Calculated properties

We ran PET-OMat-S (machine-learned potential) on Ag$_{2}$ZnSiTe$_{4}$ (space group No. 82) and found that its average volume per atom is 30.7 Å³/atom.
When C5H12Se4 (space group I-4) is calculated with r2SCAN+rVV10, the average volume per atom is 12.4 Å³/atom.
We ran DFT (PBEsol) on DyCuNiGe$_{2}$ (space group No. 119) (under uniaxial strain of -3% in the [100] direction) and found that its average volume per atom is 15.8 Å³/atom.
When W8SiC3 (space group R-3m) is calculated with r2SCAN meta-GGA, the average volume per atom is 13.4 Å³/atom.
When Sc$_{2}$Cu$_{3}$Zn (space group No. 164) is calculated with r2SCAN+SOC, the average volume per atom is 15.4 Å³/atom.
We ran r2SCAN meta-GGA on Zr$_{2}$AuC (space group No. 166) and found that its average volume per atom is 17.1 Å³/atom.
When SnBiSb$_{2}$ (space group No. 166) is calculated with r2SCAN+rVV10, the average volume per atom is 29.9 Å³/atom.
When Pt$_{8}$Al (space group No. 139) (under uniaxial strain of -3% in the [001] direction) is calculated with MEAM (force field), the average volume per atom is 14.7 Å³/atom.
When Ti3V2N4 (space group C2/m) (at 12 GPa) is calculated with r2SCAN meta-GGA, the average volume per atom is 9.6 Å³/atom.
When Mn$_{3}$Ge (space group No. 221) (under uniaxial strain of -3% in the [001] direction) is calculated with DFT (PBEsol), the average volume per atom is 11.6 Å³/atom.
We ran DFT (PBEsol) on FeIr$_{4}$In$_{3}$ (space group No. 123) and found that its average volume per atom is 15.7 Å³/atom.
Experiment gives unstrained BaS2 (C2/c) a volume of 29.04 Å³/atom (diffraction). When BaS$_{2}$ (space group No. 71) (+2.4% equibiaxial strain in (010)) is calculated with HSE06 hybrid DFT, the average volume per atom is 31.4 Å³/atom.
When RbScO2 (P63/mmc) is measured, the volume is 14.63 Å³/atom (diffraction). We ran r2SCAN meta-GGA on RbScO$_{2}$ (space group No. 194) and found that its average volume per atom is 14.6 Å³/atom.
When Sc$_{4}$Ni$_{2}$Ga$_{5}$ (space group No. 10) is calculated with r2SCAN meta-GGA, the average volume per atom is 17.1 Å³/atom.
When Be2Sn2P3As (space group C2) (-2.4% biaxial strain in the (001) plane) is calculated with r2SCAN meta-GGA, the average volume per atom is 19.8 Å³/atom.
We ran WC on ordered GeS$_{0.5}$Te$_{0.5}$ (space group No. 8) (-0.5% equibiaxial strain in (001)) and found that its average volume per atom is 22.6 Å³/atom.
We ran r2SCAN meta-GGA on Cu$_{2}$ZnSnSe$_{3}$S (space group No. 8) and found that its average volume per atom is 22.2 Å³/atom.
Experimentally, NiP2 (C2/c) has a volume of 14.50 Å³/atom (diffraction). We ran DFT (PBE) on monoclinic NiP$_{2}$ (space group No. 15) and found that its average volume per atom is 14.9 Å³/atom.
When a random alloy of Zn$_{0.625}$Ni$_{0.375}$O (space group No. 186) is calculated with r2SCAN meta-GGA, the average volume per atom is 11.6 Å³/atom.
Experiment gives Dy2O3 (Ia-3) a volume of 15.01 Å³/atom (diffraction). When C-type Dy$_{2}$O$_{3}$ is calculated with r2SCAN+D3, the average volume per atom is 14.8 Å³/atom.
When SbTeS (space group P-1) is calculated with r2SCAN+rVV10, the average volume per atom is 29.3 Å³/atom.
We ran HISS+SOC on CdIn$_{2}$SiAs$_{4}$ (space group No. 121) and found that its average volume per atom is 25.7 Å³/atom.
We ran HISS on NbWRu6Si4 (space group I4/mmm) (-1% uniaxial strain along [001]) and found that its average volume per atom is 12.9 Å³/atom.
We ran r2SCAN+rVV10 on NaTlBr$_{4}$ (space group No. 14) and found that its average volume per atom is 32.4 Å³/atom.